beta-WB [Cmcm], +1.6% uniaxial deformation along [010], cell otherwise fixed
functional: PET-OMat-S (machine-learned potential)
energy relative to the unstrained cell: 3.868 meV/atom
uniaxial stress, positive in tension: 7.180 GPa

Zr₆Pt₇Al₁₆ [Fm3̄m]
functional: r²SCAN
mean Bader basin volume (Zr): 16.3 Å³
mean Bader basin volume (Pt): 34.9 Å³
mean Bader basin volume (Al): 8.1 Å³

GeSe [P6₃/mmc], (101̄0) plane strained biaxially by -2.4%
functional: r²SCAN
volume: 22.0 Å³/atom
experiment: unstrained GeSe (Pnma): volume 22.91 Å³/atom (diffraction)

Sr₂TeF₂ [I4/mmm]
functional: MS2
remark: doubtful: it includes the strain energy of another functional's geometry
formation energy: -3.11 eV/atom

HfZrO₄ [Pc], pair made of an Al-for-Zr substitution and a Mg-for-Hf substitution, compositionally ordered alloy
functional: PBE0
remark: the host may rearrange around Al_Zr–Mg_Hf(-1); Al_Zr–Mg_Hf can rearrange into a lower defect
transition level above valence band (-1/-3): 1.92 eV

zeolite Li-ABW (LiAlSiO₄·H₂O), conduction electrons
functional: r2SCAN + spin-orbit coupling
highest power factor over relaxation time (300 K): 3.0 ×10¹⁰ W/(m K² s)
highest power factor over relaxation time (600 K): 8.4 ×10¹⁰ W/(m K² s)
highest power factor over relaxation time (900 K): 15 ×10¹⁰ W/(m K² s)

Sc₂S₃ [P1̄], Sm-for-Sc substitution, 2i site at (0.33, 0.75, 0.75), under the growth conditions most favorable for the defect
functional: r2SCAN with HSE06 band edges
formation energy with Fermi level in mid gap: 0.55 eV

Y2Co2SnGeC [Cm]
functional: r²SCAN
elastic constant (C44): 83.8 GPa
elastic constant (C55): 51.9 GPa
elastic constant (C66): 52.6 GPa
elastic constant (C15): 3.6 GPa
elastic constant (C25): 11.0 GPa
elastic constant (C35): -12.4 GPa

cubic CoSe2 [Pa-3], j: 0.64, double counting: fixed, bands: r2scan, kelvin: 600
functional: r2SCAN+DMFT at 600 K with J = 0.64 eV and a fixed double counting, paramagnetic
paramagnet's gap by DMFT: 0.0 eV
paramagnet's largest lasting local moment along one axis by DMFT: 0.62 μB
largest instantaneous local moment along one axis by DMFT: 1.41 μB
experiment: CoSe2 (Pa-3): band gap 0 eV (a metal, no gap)

Sc₅Pd₂Ga₅ [Immm]
functional: r²SCAN
interband ε2 (3 eV): 11
interband ε2 (5 eV): 10

amorphous Ta₀.₉Nb₀.₁O₂.₅–Si interface
functional: r²SCAN
remark: a learned potential made the glass; this method failed its lab check
insulator density: 6.322 g/cm³
insulator's optical permittivity: 3.926

3C-SiC
functional: r2SCAN + spin-orbit coupling
undoped conductivity over relaxation time (900 K): 0.00047 ×10¹⁸ per Ω m s

NiTeF₂ [P2/c]
functional: r2SCAN+rVV10
formation energy: -1.54 eV/atom

In2SiTe5 [C2]
functional: r2SCAN+rVV10
formation energy: -0.26 eV/atom

Ca₃Ni₂Ge₄ [C2/m]
functional: r²SCAN
wavelength (dip in reflectance): 440 nm
reflectance (dip in reflectance): 38 %

Ti₃Mo₂Al (110) [P4/mmm], 9.1 Å thick layer
functional: r²SCAN
work function: 4.58 eV

Y₂(SeO₄)₃ [R3̄c]
functional: r²SCAN
mean Bader charge (Y): 2.39 e
mean Bader charge (Se): 3.11 e
mean Bader charge (O): -1.18 e

Cu₂HgI₃Cl [Cm]
functional: r2SCAN+rVV10
quadrupole coupling size (Cl): 17.0 MHz
highest NQR line (Cl): 8.51 MHz

K₂MoO₄ [C2/m], p-type carriers
functional: HSE06 + spin-orbit coupling
Seebeck coefficient at 300 K (doping 1e+18 per cm³): 641 μV/K
Seebeck coefficient at 300 K (doping 1e+19 per cm³): 443 μV/K
Seebeck coefficient at 300 K (doping 1e+20 per cm³): 250 μV/K
Seebeck coefficient at 300 K (doping 1e+21 per cm³): 89 μV/K

Zr₄Ru₅Ga [P4/mmm]
functional: r²SCAN
bulk modulus: 196 GPa

ScAlO₃ perovskite
functional: MS2
calculated band gap: 5.14 eV

Ni₆RuPt₅ [Immm]
functional: r²SCAN
mean Bader charge (Ni): 0.37 e
mean Bader charge (Ru): 0.19 e
mean Bader charge (Pt): -0.48 e

Pb₄TiO₆ [Cc], conduction electrons
functional: HSE06 + spin-orbit coupling
highest power factor over relaxation time (300 K): 8.4 ×10¹⁰ W/(m K² s)
highest power factor over relaxation time (600 K): 15 ×10¹⁰ W/(m K² s)

Np₃As₄ [I4̄3d], 237Np nuclear gamma resonance (NGR) spectrum
functional: r²SCAN
isomer shift against NpAl2 (Np): 11 mm/s